Computed values

| formula | space group | lab value | functional | result |
|---|---|---|---|---|
| Sc2MnRh3 | P-3m1 | - | DFT-r2SCAN | magnetic moment at the Sc site -0.09 μB; magnetic moment at the Mn site 4.04 μB |
| SnNb2O6 | C2/c | band gap = 2.3 eV | GW (G0W0@r2SCAN) | calculated E<sub>g</sub> 3.1 eV |
| monoclinic Pm<sub>2</sub>MgTiO<sub>6</sub> | P2<sub>1</sub>/c | - | DFT-r2SCAN | formation enthalpy -3.5 eV per atom |
| orthorhombic LiH<sub>2</sub>AsO<sub>4</sub> | Pna2<sub>1</sub> | - | DFT-r2SCAN | specific isochoric heat capacity c<sub>v</sub> at T = 298 K 0.769 J g⁻¹ K⁻¹ |